At the DFT-PBEsol level, tetragonal ordered MgSn0.5Si0.5N2 (space group I-4) shows an effective mass of electrons of 0.26 m0.
At the DFT (r2SCAN) level, rhombohedral La3O3Se (space group R-3) shows a hole eff. mass (ab plane) of 3.8 m0 and an effective mass of holes in the c direction of 5.4 m0.
At the Ziman's formula (on r2SCAN's electron-phonon coupling, with PBEsol's spin-orbit correction) level, orthorhombic CaHf3O (space group Cmcm) shows a phonon-limited TCR at room temperature of 0.363 % per K.
According to AM05, hexagonal La6CoSn2 (space group P-62m) has a D(E) averaged from about 0.2 eV below to about 0.2 eV above EF of 1.384 states/eV per atom.
According to DFT (r2SCAN), Mn5Ge2 (space group Ibam) has a plasma energy ħω_p of 2.63 eV, a vF,rms of 2.46 ×10⁵ m/s, a product of electrical resistivity ρ and carrier mean free path λ of 19.5 ×10⁻¹⁶ Ω m², a smallest principal plasma frequency of 1.96 eV, a largest principal plasma frequency of 3.52 eV and a best-axis ρλ of 12.2 ×10⁻¹⁶ Ω m².
At the DFT (r2SCAN) level, tetragonal Au3InSn2 (space group I4/mmm) shows an EFG Vzz (In) of -1.33 ×10²¹ V/m², an asymmetry parameter η of the In EFG tensor of 0.00, a magnitude of CQ(In) of 24.9 MHz, a highest pure quadrupole resonance frequency of indium of 4.15 MHz, an EFG Vzz (Sn) of -1.51 ×10²¹ V/m² and an asymmetry parameter η of the Sn EFG tensor of 0.00.
According to r2SCAN+rVV10 shifted to the HSE06 gap, orthorhombic ZnSb2O3Cl2 (space group Pnma) has a lowest photon energy with direct absorption coefficient α_dir ≥ 1 μm⁻¹ of 5.02 eV, a theoretical energy difference ΔE (absorption onset minus band gap) of 0.03 eV, a lowest photon energy with direct absorption coefficient α_dir ≥ 10 μm⁻¹ of 5.34 eV, an α_direct at λ = 589 nm of 0.00 per μm and a η_max of an ideal 0.5 μm thick solar cell (direct transitions only) of 0.0 %.
According to hybrid DFT (HSE06), the Ti vacancy in monoclinic ordered TiPtSn0.5Si0.5 (space group Pm) (1b site (0.63, 0.5, 0.88)) has a (2+/+) charge transition level above the VBM of 0.29 eV, a (2+/+) charge transition level below the CBM of 1.14 eV, a (+/0) charge transition level above the VBM of 0.36 eV, a (+/0) charge transition level below the CBM of 1.07 eV, a (0/-) charge transition level above the VBM of 0.45 eV and a (0/-) charge transition level below the CBM of 0.98 eV.
According to r2SCAN+U+rVV10, MgCr2F12 (space group P-1) has an electron m* at 14° relative to [1−11] of 7.1 m0, an electron effective mass at 27° from the b axis of 9.2 m0 and an electron m* at 21° relative to [11−1] of 17 m0.
According to DFT (r2SCAN), hcp gold (space group P63/mmc) has a mean atomic volume of 17.6 Å³/atom. Experimentally, it has a volume of 17.77 Å³/atom (diffraction).
At the hybrid DFT (HSE06) level, trigonal NaAgRuF6 (space group P-31c) shows a theoretical direct band gap of 2.16 eV.
According to r2SCAN+rVV10, triclinic C6H20N6O8Pt (space group P-1) has a number of 5d electrons per platinum atom in filled states of 8.5, a Pt 5d-band center vs. VBM (occupied states) of -1.40 eV, a number of 2p electrons per carbon atom in filled states of 2.9, a C 2p-band center vs. VBM (occupied states) of -4.69 eV, a number of 2p electrons per oxygen atom in filled states of 4.5 and an O 2p-band center vs. VBM (occupied states) of -3.65 eV.